With r²SCAN, we obtain for HfPt2Au (space group P4/mmm) (on the lattice of HfPt2Ni) a lowest optical phonon at the zone centre (negative if imaginary) of 118.5 cm⁻¹.

Calculations on NASICON-type rubidium zirconium phosphate (temperature: 300 K) with r²SCAN yield a frequency below which heat is carried in 100 nm grains (50%) of 116 cm-1.

Calculations on Pb4V2O4(Se2O5)(SeO3)4 (space group Fdd2) with vdW-DF-cx yield a calculated band gap of 2.26 eV.

Calculations on Na3TiF7 (space group R3m) with PBEsol yield a volume of 13.0 Å³/atom.

Calculations on melt-quenched amorphous (SiO2)0.773(Li2O)0.153(Na2O)0.074 with r2SCAN+rVV10 (remark: a learned potential made the glass) yield a density of 2.30 g/cm³.

With r²SCAN, we obtain for a (001)-oriented surface of SrCuSn2 (space group Cmcm) (outermost layer SrCuSn2, subsurface SrCuSn2) an outer atoms move out from slab middle (Sr) of 0.02 Å and an outer atoms move out from slab middle (Cu) of -0.21 Å.

Calculations on Ag2CdSnSe4 (space group Pc) with r2SCAN+rVV10 yield a bulk modulus of 51 GPa.

With r²SCAN, we obtain for GaAl(PO4)2 (space group C2) a strongest infrared line of 1107 cm-1, a strongest infrared line's intensity of 1148 km/mol, a total infrared intensity of 8455 km/mol and a highest polar longitudinal frequency of 1237 cm-1.

With r²SCAN, we obtain for Y3ScIr8 (space group R3m) an interband ε2 (0.5 eV) of 79, an interband ε2 (0.75 eV) of 75, an interband ε2 (1 eV) of 65, an interband ε2 (1.25 eV) of 49, an interband ε2 (1.5 eV) of 40 and an interband ε2 (2 eV) of 45.

Calculations on Mg2SeS (space group P-4m2) with r2SCAN+rVV10 yield a volume of 24.2 Å³/atom.

With PBEsol, we obtain for BaRu2Sn (space group R-3m) a density of states within about 0.2 eV of the Fermi level of 0.961 states/eV per atom, a mean Fermi velocity of 2.453 10⁵ m/s, a spin polarisation near the Fermi level of -7.61 %, a shear modulus (Hill average) of 27.21 GPa, a Young's modulus (Hill average) of 73.37 GPa and an elastic constant C11 of 202.1 GPa.

In the lab, CsBr (CsCl type, Pm-3m) shows a longitudinal speed of sound of 2.491 km/s (single crystal, 286 K, Hill average of single-crystal constants, ultrasonic pulse) and a transverse speed of sound of 1.408 km/s (single crystal, 298 K, Hill average of single-crystal constants, ultrasonic pulse). In the lab, CsBr (Pm-3m) shows a Poisson's ratio of 0.257 (polycrystal, 300 K, Hill average computed from single-crystal elastic constants) and a Debye temperature of 148.8 K (from elastic constants, elastic constants at 4.2 K). Calculations on rock-salt CsBr (space group Fm-3m) with PBEsol yield a Poisson's ratio (Hill average) of 0.304, a longitudinal speed of sound in a polycrystal of 2.302 km/s, a transverse speed of sound in a polycrystal of 1.220 km/s and an elastic Debye temperature of 113.0 K.

With r2SCAN+rVV10, we obtain for Mn3AsPo2 (space group I4/mmm) a net magnetic moment of 0.00 μB/atom.

With r²SCAN, we obtain for PdPt2Al2 (space group P4/mbm) a resistivity times mean free path along worst axis of 19.3 ×10⁻¹⁶ Ω m².

Calculations on Ni2W(CN)8 (space group I4/mcm) with r²SCAN yield an energy above hull of 420 meV/atom, a cohesive energy of 5.79 eV/atom, a density of 2.27 g/cm³ and a formation energy with spin-orbit coupling of 0.344 eV/atom.

With r²SCAN, we obtain for a (10-11)-oriented surface of Au2NbVS4 (space group P-6m2) (outermost layer half a layer of S, subsurface S and V and, on the other side, outermost layer half a layer of S, subsurface Au, S and S) a mean surface energy of 1.04 J/m² and a mean tensile surface stress averaged over directions of -0.2 N/m.